Computed values

Q: What does r2SCAN+D3(BJ) give for ZrTi2Se6 (P-3m1)?
A: The volume is 23.0 Å³/atom.

Q: What does r2SCAN meta-GGA give for HfTaAu (P4/nmm)?
A: The volume is 18.9 Å³/atom.

Task: estimate the r2SCAN meta-GGA result for HgCd5O6 (C2/m).
Answer: volume 13.2 Å³/atom

Task: estimate the HSE12s result for Ca4LaYN4 (P2/m).
Answer: volume 21.1 Å³/atom

Task: estimate the r2SCAN meta-GGA result for Ca3Pt2Sn4 (C2/m).
Answer: volume 25.1 Å³/atom

Task: estimate the HSE06 hybrid DFT result for RhVO4 (rhodium orthovanadate) (P43).
Answer: volume 10.4 Å³/atom

Task: estimate the PET-OMAD-S (machine-learned potential) result for RhPdAs (P-62m) (-2% uniaxial strain along [0001]).
Answer: volume 14.5 Å³/atom

Q: What does N12 give for ordered Cs2KSb0.5P0.5 (P-6m2)?
A: The volume is 46.4 Å³/atom.

Q: What does r2SCANh give for lead-tin yellow type I (Pb2SnO4) (P42/mbc)?
A: The volume is 17.5 Å³/atom.

Q: What does r2SCAN meta-GGA give for TaN (tantalum mononitride) (P-62m)?
A: The volume is 11.4 Å³/atom.
In experiments on it, the volume is 11.34 Å³/atom (diffraction).

Task: estimate the DFT-LDA result for HfTi2S4Se2 (P-3m1).
Answer: volume 19.4 Å³/atom

Q: What does r2SCAN meta-GGA give for Ta4CrFe3 (P4/mmm)?
A: The volume is 14.4 Å³/atom.